Simulation summary

With r2SCAN, we obtain for Ni<sub>4</sub>Pd<sub>5</sub> (#139) a volume per atom of 13.2 A^3/atom.

With PBEsol, we obtain for TaNb2N4 (I4/mmm) a calculated density of 9.07 g/cm3 and a DOS at the Fermi level of 0.23 per eV per atom.

Calculations on the Cr–Pt antisite pair in L12 CrPt<sub>3</sub> (#221) (charge: 0) with r2SCAN yield a ΔE for site exchange of a nearby atom pair of 0.58 eV.

Calculations on Ag<sub>2</sub>ScZr<sub>2</sub>S<sub>6</sub> (#162) with r2SCAN yield a width of the energy range where the principal components of Re ε differ in sign of 0.25 eV and a mean interband ε″ (800–2500 nm) of 0.83.

With r²SCAN+rVV10 and r²SCAN, we obtain for Cd5TeS4 (I-4m2) an elastic stiffness C11 of 86.4 GPa, an elastic stiffness C12 of 38.6 GPa, an elastic stiffness C13 of 52.4 GPa, an elastic stiffness C33 of 65.0 GPa, an elastic stiffness C44 of 21.0 GPa and an elastic stiffness C66 of 9.4 GPa.

With r2SCAN, we obtain for CaPtAl2Si (I4mm) a magnitude of the Al quadrupole coupling constant of 7.32 MHz, a highest ν<sub>NQR</sub>(Al) of 2.19 MHz, a V<sub>zz</sub>(Si) of -1.31 ×10²¹ V/m² and an EFG asymmetry parameter η at the Si site of 0.00.

As measured, AlF3 (R-3c) has a bulk modulus of 53.06 GPa (powder, 295 K, diamond-anvil X-ray diffraction). Calculations on rhombohedral AlF<sub>3</sub> with r2SCAN yield a compression modulus of 45 GPa.

Calculations on Cs2VF6 (Cmcm) with r²SCAN+U and HSE06 yield a largest ω<sub>LO</sub> among the polar modes of 701 1/cm.